* anorthite (CaAl2Si2O8) in P-1, Al_{Ca} defect, 2i Wyckoff site with reduced coordinates (0.19, 0.08, 0.08): r2SCAN with HSE06 band edges number of unpaired electrons in the +1 charge state 0.00, number of unpaired electrons in the 0 charge state 1, number of unpaired electrons in the -1 charge state 0.00
* Hf-Fe-Ir compound Hf3Fe2Ir in P4/mmm: DFT (r2SCAN) magnitude of the Fe spin magnetic moment with spin-orbit coupling 1.41 μ_B, net μ_spin (SOC) 1.21 μB per formula unit
* cerium iron indium sulfide (Ce3FeInS7) in P6_3, evaluated at temperature T = 300 K: DFT (r2SCAN) ω at 50% κph accumulation (100 nm grains) 35 cm-1, ω at 90% κph accumulation (100 nm grains) 106 cm-1
* B2 MnZn(111) slab, top layer half a plane of Zn, then Mn: DFT (r2SCAN) Zn surface-atom displacement along the outward normal, referenced to the slab center -0.21 Å
* BaRh2P2 in I4/mmm: hybrid DFT (HSE06) lowest zone-center optical phonon frequency (negative if imaginary) 82.54 cm-1
* C30H24N4 in P-1: r2SCAN+rVV10 effective electron mass at 18° to the [10−1] direction 13 m₀, effective electron mass at 25° to the [1−11] direction 18 m₀, effective electron mass at 7° to the [110] direction 24 m₀
* LiCa2AgCl6 in R3, +1% biaxial strain in the (0001) plane: hybrid DFT (HSE06) calculated direct gap Eg,dir 5.271 eV, hole conductivity effective mass (directional harmonic mean) 2.936 m₀, strain-induced change in total energy -0.130 meV/atom, average in-plane normal stress (+ tensile, − compressive) 0.457 GPa
* Nb-Mo-Cu compound Nb6Mo5Cu in Immm: DFT (r2SCAN) optical absorption per unit volume of a small spherical particle in water between 400 and 700 nm 11 μm²/μm³, optical absorption per unit volume of a small spherical particle in water between 700 and 1350 nm 2.9 μm²/μm³
* Cs2KAu3As2 in R-3m: r2SCAN+rVV10 distance between the nearest gold and arsenic atoms 2.49 Å, distance between the nearest cesium and arsenic atoms 3.49 Å, distance between the nearest potassium and gold atoms 3.95 Å
* InNiBi in F-43m: LAK calculated E_gap 0.0 eV
* K3Na3ScBr8 in R-3m: r2SCAN+rVV10 site-resolved magnetic moment (Sc) 0.71 μ_B
* tantalum tungsten carbide (TaWC) in P3m1: DFT (r2SCAN) Ta-site Vzz -6.65 ×10²¹ V/m², Ta-site field-gradient asymmetry parameter 0.00, Ta NQCC (absolute value) 510 MHz, frequency of the uppermost Ta NQR line 109 MHz, W-site Vzz -17.2 ×10²¹ V/m², W-site field-gradient asymmetry parameter 0.00
* Mg4HgS5 in R3m, (11-20) surface: r2SCAN+rVV10 surface electron affinity (semilocal DFT) 4.08 eV, surface ionisation energy I at the semilocal level 5.79 eV
* Heusler Co2FeGe: LAK formation energy from the elements -0.1 eV/atom [observed: formation enthalpy = -46 kJ/mol (at 298 K, by direct synthesis calorimetry)]
* Ta-Rh-Ir compound Ta3Rh2Ir in P4/mmm: DFT (r2SCAN) DOS at EF with SOC 0.71 per eV per atom, binding energy per atom relative to free atoms (SOC included) 7.13 eV/atom
* Ge6SSe4Te in P3m1: MVS (remark: doubtful: the gap is so narrow that the bands may be inverted) conduction-band effective mass 0.16 m₀
* orthorhombic CaBi2Ta2O9, Dy_{Ca} defect, defect formation energy minimized over growth conditions: r2SCAN with HSE06 band edges (remark: further charges may be stable) energy of defect formation with the Fermi level at the gap centre -0.49 eV
* Cs2RbBr3F6 in C2/m: r2SCANh volume per atom 30 Å³ per atom
* BaGe2As2 in P4_2mc, H_{i} defect: DD-RSH-CAM transition level ε(+/-) measured from the VBM 0.51 eV, transition level ε(+/-) measured down from the CBM 0.13 eV
* BaY2O4 in Pnma, electrons: HSE06+SOC Seebeck coefficient (1e+18 cm⁻³ doping, 600 K) -541 μV/K, Seebeck coefficient (1e+19 cm⁻³ doping, 600 K) -345 μV/K, Seebeck coefficient (1e+20 cm⁻³ doping, 600 K) -162 μV/K, Seebeck coefficient (1e+21 cm⁻³ doping, 600 K) -37 μV/K
* Ba2BiTaO6 in R-3: DFT (r2SCAN) non-SOC r2SCAN band gap 2.91 eV [observed: Ba2BiTaO6 (R-3): band gap = 3.2 eV (film, 40 nm, optical absorption)]
* Y-Fe-Ir-Ga compound Y2FeIrGa4 in Amm2, Fe_{Ga}[0] defect (next to 1 Fe, 1 Ga and 2 Ir), 32-atom supercell, referenced to the pure elements: DFT (r2SCAN) (remark: not the ground state) E_f 1.2 eV
* cesium iron chromium chloride (CsFeCrCl6) in C2: r2SCAN+U+rVV10 energy above the convex hull 40 meV/atom, mass density 2.84 g/cm3
* BaAuNpTe3 in Cmcm: r2SCAN+rVV10 net magnetic moment μ 0.0 Bohr magnetons per atom